Computed values

When TlCu3Se2 in C2/m, monoclinic (-1.5% (001) biaxial strain) is calculated with PET-MAD-S 1.6 (machine-learned potential), the atomic volume is 19 A^3/atom.

When Mn3Ti2N5 in I4/mmm, tetragonal is calculated with DFT-r2SCAN, the atomic volume is 9 A^3/atom.

We ran optB86b-vdW on HfNiCuIn in F-43m, cubic (-1% (001) biaxial strain) and found that its atomic volume is 15 A^3/atom.

We ran DFT-r2SCAN on HfZr7O16 in I-4m2, tetragonal and found that its atomic volume is 11 A^3/atom.

We ran DFT-r2SCAN on MgCdGa4S8 in P-4, tetragonal and found that its atomic volume is 23 A^3/atom.

When Ti4TaRu5 in P4/mmm is calculated with DFT-r2SCAN, the atomic volume is 15 A^3/atom.

When YbTe (Fm-3m) is measured, the volume is 32.31 Å³/atom (diffraction). When NaCl-type ytterbium telluride is calculated with revPBE+D3, the atomic volume is 29 A^3/atom.

When Mg2Sc2Se5 in C2/m is calculated with r2SCAN+rVV10, the atomic volume is 23 A^3/atom.

When LaNiSi in I41md, tetragonal is calculated with SevenNet-0 (machine-learned potential), the atomic volume is 20 A^3/atom.

In experiments on Eu2TiO5 (Pnma), the volume is 14.05 Å³/atom (diffraction). When Eu2TiO5 in Pnma, orthorhombic is calculated with DFT-r2SCAN, the atomic volume is 14 A^3/atom.

When NaSrScF6 in P-31c, trigonal is calculated with DFT-r2SCAN, the atomic volume is 15 A^3/atom.

We ran r2SCAN+D3(BJ) on Hf2SnSe4Te2 in P3m1, trigonal and found that its atomic volume is 28 A^3/atom.